Simulation summary

1. 6H-RbMnCl3: HSE06 electronic contribution to the dielectric constant 2.93, refractive index n 1.71, optical birefringence 0.018, R (below E_g) 0.069, α_el 12.1 Å³ per formula unit; vs measured: refractive index 1.696 (at 589 nm, least principal value)
2. InAl2N3 (space group Cmc21, No. 36): r²SCANh electronic contribution to the dielectric constant 4.88, lowest optical phonon frequency at Γ 108 cm^-1, top of the phonon spectrum at Γ with the LO–TO correction applied 855 cm^-1
3. LaYGa2O6 (space group Pmc21): r2SCAN electronic contribution to the dielectric constant 4.40, ionic dielectric constant 17.9, refractive index n 2.10, optical birefringence 0.024, R (below E_g) 0.126, α_el 14.5 Å³ per formula unit
4. CoIrF6 (space group R-3, No. 148): HSE06 electronic contribution to the dielectric constant 2.88, refractive index n 1.70, optical birefringence 0.030, R (below E_g) 0.067, α_el 9.16 Å³ per formula unit
5. YWN3 (space group P21/m, No. 11): r2SCAN electronic contribution to the dielectric constant 6.65, ionic dielectric constant 12.4, refractive index n 2.58, optical birefringence 0.314, R (below E_g) 0.195, α_el 12.2 Å³ per formula unit
6. AgSnAsS4 (space group Imma, No. 74): HSE06 electronic contribution to the dielectric constant 9.03, refractive index n 3.00, optical birefringence 0.213, R (below E_g) 0.251, α_el 27.0 Å³ per formula unit
7. BN (space group F-43m, No. 216): r2SCAN electronic contribution to the dielectric constant 4.45, ionic dielectric constant 2.48, refractive index n 2.11, optical birefringence 0.000, R (below E_g) 0.127, α_el 1.50 Å³ per formula unit; vs measured: electronic permittivity 4.46, refractive index 2.12 (cubic); BN (hexagonal layered (hBN), P63/mmc): size of the birefringence 0.9 (single crystal, at 250 nm, optically negative, imaging spectroscopic ellipsometry)
8. SrLa2O4 (space group Pnma, No. 62): HSE06 electronic contribution to the dielectric constant 3.93, refractive index n 1.98, optical birefringence 0.038, R (below E_g) 0.109, α_el 13.8 Å³ per formula unit
9. Mg3Al2Se6 (space group R3, No. 146): HSE06 electronic contribution to the dielectric constant 4.61, refractive index n 2.15, optical birefringence 0.016, R (below E_g) 0.133, α_el 37.4 Å³ per formula unit
10. Ca2Mo3O8 (space group P-1, No. 2): HSE06 electronic contribution to the dielectric constant 4.56, refractive index n 2.14, optical birefringence 0.484, R (below E_g) 0.131, α_el 22.6 Å³ per formula unit
11. SrNiSi2O6 (space group C2/c, No. 15): r²SCAN+U and HSE06 electronic contribution to the dielectric constant 3.05, ionic dielectric constant 6.65, refractive index n 1.75, optical birefringence 0.041, R (below E_g) 0.074, α_el 11.1 Å³ per formula unit
12. SrCaAgSb (space group F-43m, No. 216): HSE06 electronic contribution to the dielectric constant 46.5, refractive index n 6.82, optical birefringence 0.000, R (below E_g) 0.554, α_el 25.5 Å³ per formula unit